Calculated properties

Within DFT-PBEsol, ZnSe (P63/mmc) is found to have a cell volume per atom of 18 Å³/atom. In experiments on ZnSe (F-43m), the volume is 22.55 Å³/atom (diffraction). Within r²SCAN+rVV10, CsPbI3 (Cmcm) is found to have a net magnetization of 0.0 Bohr magnetons per atom. Within r²SCAN, on the structure from r²SCAN+rVV10, of the electrons alone, AcCl3 (P63/m) is found to have a n_r2SCAN of 1.807 and a birefringence calculated with r²SCAN of 0.063. Within DFT-HSE06, LiUTe2 (R-3m) is found to have a calculated band-gap energy of 0.3 eV. NiRu2B2 (P4/mbm) was studied in DFT-r2SCAN, where its shear modulus μ equals 139 GPa and its tensile modulus equals 366 GPa. CsBiNb2O7 (P4/mmm) was studied in DFT-PBEsol, where its m_h* (harmonic average over directions) equals 1.076 m₀. Within PET-OMat-S (machine-learned potential), β-cristobalite SiO2 (I-42d) is found to have a cell volume per atom of 16 Å³/atom. Measurements on SiO2 (P3121) find a volume of 12.56 Å³/atom (diffraction). Within DFT-r2SCAN, Na3SbS3 (P213) is found to have a cell volume per atom of 23 Å³/atom. Within r²SCAN+U, YCrF6 (Fm-3m) is found to have a net magnetization of 0.0 Bohr magnetons per atom. Within DFT-PBEsol, half-Heusler MgAuSn (F-43m) is found to have a C44 of 34.96 GPa, a VRH Poisson's ratio of 0.327, a polycrystalline longitudinal sound velocity of 3.726 km s⁻¹, a v_t (polycrystal) of 1.891 km s⁻¹ and a θ_D from elastic constants of 225.2 K. Within DFT-r2SCAN, Sr2CoH5 (I4mm) is found to have a first-stage gravimetric H2 release capacity of 0.42 %. Within PET-OMAD-S (machine-learned potential), MgCd3Te4 (Cm) is found to have a v_t (polycrystal) of 1.524 km s⁻¹ and a θ_D from elastic constants of 157.5 K.